Task: estimate the r²SCAN result for BiTaS2 [P6_3/mmc, no. 194].
Answer: density 8.67 g/cm³ and states at Fermi level 0.20 per eV per atom

Q: What does r²SCAN give for AgHgSI [I2_12_12_1, no. 24]?
A: The density is 6.34 g/cm³, the energy above competing phases is 34 meV/atom and the cohesive energy is 2.14 eV/atom.
Measurements on AgHgSI (low-temperature orthorhombic) find a density of 6.68 g/cm³ (X-ray density).

Q: What does r2SCAN+U give for ZnTiF6 [R-3, no. 148]?
A: The density is 3.64 g/cm³ and the energy above competing phases is -50 meV/atom.

Q: What does r²SCAN give for Mg4Sb2S [R3m, no. 160]?
A: The density is 3.44 g/cm³, the energy above competing phases is 120 meV/atom and the cohesive energy is 2.86 eV/atom.

Q: What does r2SCAN+U give for SrMnHf2O6 [R3, no. 146]?
A: The density is 7.62 g/cm³ and the energy above competing phases is 54 meV/atom.

Q: What does PBE+D3(BJ) give for B2NAs [Pmm2]?
A: The density is 3.635 g/cm³, the mean distance to the nearest neighbour is 1.582 Å, the lattice constant a is 2.910 Å, the lattice constant b is 6.681 Å, the lattice constant c is 5.195 Å and the mean distance from the As site to its 3 nearest neighbours is 1.901 Å.

Task: estimate the r²SCAN result for SrO [P-6m2].
Answer: density 5.09 g/cm³, energy above competing phases 205 meV/atom and cohesive energy 5.09 eV/atom
In experiments on SrO (Fm-3m), the cohesive energy is 5.18 eV per atom (with the zero-point motion left in, extrapolated to 0 K, from enthalpies of formation and atomisation). In experiments on SrO (cubic, Fm-3m), the density is 4.99 g/cm³ (single crystal, 300 K).

Q: What does r2SCAN+rVV10 give for KNiIO6 [P312, no. 149]?
A: The density is 4.21 g/cm³, the energy above competing phases is -8 meV/atom and the cohesive energy is 3.62 eV/atom.

Q: What does r²SCAN give for TiNbCN [R3m]?
A: The density is 6.64 g/cm³, the energy above competing phases is 74 meV/atom, the cohesive energy is 7.10 eV/atom and the states at Fermi level is 0.33 per eV per atom.

Q: What does r2SCAN+rVV10 give for KTiF4 [P4/mmm, no. 123]?
A: The density is 2.75 g/cm³, the energy above competing phases is 81 meV/atom and the cohesive energy is 5.03 eV/atom.

Task: estimate the r²SCAN result for AgBiTe2 [R-3m, no. 166].
Answer: density 8.01 g/cm³, energy above competing phases 22 meV/atom and cohesive energy 2.61 eV/atom
Experimentally, AgBiTe2 (phase not stated) has a density of 8.14 g/cm³ (X-ray density).

Task: estimate the r2SCAN+rVV10 result for K2Se2S [Cmc2_1, no. 36].
Answer: density 3.06 g/cm³, energy above competing phases 32 meV/atom and cohesive energy 2.99 eV/atom

Task: estimate the GGA-PBEsol result for Pd3Rh [Pm-3m, no. 221].
Answer: density 12.29 g/cm³, mean distance to the nearest neighbour 2.722 Å, lattice constant a 3.850 Å, mean distance from Pd to its 12 nearest neighbours 2.722 Å and mean distance from Rh to its 12 nearest neighbours 2.722 Å

Q: What does r²SCAN give for YbRh2B2C [I4/mmm, no. 139]?
A: The density is 9.37 g/cm³, the energy above competing phases is 66 meV/atom, the cohesive energy is 6.06 eV/atom and the states at Fermi level is 0.80 per eV per atom.

Task: estimate the r²SCAN result for MgAl2Te2S2 [P-3m1].
Answer: density 3.50 g/cm³, energy above competing phases 5 meV/atom and cohesive energy 3.82 eV/atom

Q: What does r²SCAN give for NaRhSeS [P3m1, no. 156]?
A: The density is 5.15 g/cm³ and the cohesive energy is 3.89 eV/atom.

Q: What does r²SCAN give for NiAs-type LaI?
A: The density is 6.58 g/cm³, the energy above competing phases is -7 meV/atom, the cohesive energy is 3.85 eV/atom and the states at Fermi level is 0.45 per eV per atom.

Task: estimate the r2SCAN+rVV10 result for CeMgF6 [R-3, no. 148].
Answer: density 4.07 g/cm³ and cohesive energy 5.34 eV/atom

Q: What does r²SCAN give for calcite-type AlBO3?
A: The density is 3.60 g/cm³, the energy above competing phases is 1 meV/atom and the cohesive energy is 6.62 eV/atom.

Q: What does r²SCAN give for ScZrH3 [P4/nmm, no. 129]?
A: The density is 4.31 g/cm³, the energy above competing phases is 47 meV/atom, the cohesive energy is 3.95 eV/atom and the states at Fermi level is 0.46 per eV per atom.

Task: estimate the r²SCAN result for AgCuCl2 [R-3m, no. 166].
Answer: density 4.04 g/cm³ and cohesive energy 2.88 eV/atom

Q: What does r²SCAN give for CaSbO2I [P21/m]?
A: The density is 4.79 g/cm³, the energy above competing phases is 39 meV/atom and the cohesive energy is 4.30 eV/atom.

Task: estimate the GGA-PBE result for Tb2HfB6 [P6/mmm, no. 191].
Answer: density 9.06 g/cm³, energy above competing phases 12 meV/atom and states at Fermi level 0.29 per eV per atom

Task: estimate the r2SCAN+D4 result for (C4N2Cl4)(Cl2)2 [P-1, no. 2].
Answer: density 2.01 g/cm³ and energy above competing phases 133 meV/atom

Task: estimate the r²SCAN result for ThP2 [Pnma, no. 62].
Answer: density 7.70 g/cm³, cohesive energy 5.29 eV/atom and states at Fermi level 0.413 per eV per atom

Task: estimate the r²SCAN result for YAl2Si2 [P-3m1].
Answer: density 3.31 g/cm³, energy above competing phases -13 meV/atom, cohesive energy 4.55 eV/atom and states at Fermi level 0.31 per eV per atom

Task: estimate the r2SCAN+rVV10 result for LiBePO4 [Pna2_1, no. 33].
Answer: density 2.68 g/cm³, energy above competing phases 12 meV/atom and cohesive energy 5.65 eV/atom

Q: What does r2SCAN+rVV10 give for AcCl3 [P63/m]?
A: The density is 4.84 g/cm³, the energy above competing phases is -1471 meV/atom and the cohesive energy is 4.91 eV/atom.
Experimentally, it has a density of 4.81 g/cm³ (hexagonal, 293 K).

Task: estimate the r2SCAN+rVV10 result for Tl2FeAlO4 [I-4, no. 82].
Answer: density 7.38 g/cm³ and cohesive energy 4.89 eV/atom

Task: estimate the r²SCAN result for Li2MgAu [F-43m, no. 216].
Answer: density 5.93 g/cm³, energy above competing phases 8 meV/atom, cohesive energy 2.50 eV/atom and states at Fermi level 0.35 per eV per atom

Task: estimate the r²SCAN result for VRu2Rh [Cmcm, no. 63].
Answer: density 10.98 g/cm³, cohesive energy 5.92 eV/atom and states at Fermi level 0.70 per eV per atom

Q: What does r2SCAN+rVV10 give for Ra2P2S6 [R-3m, no. 166]?
A: The density is 4.56 g/cm³, the energy above competing phases is -53 meV/atom and the cohesive energy is 4.25 eV/atom.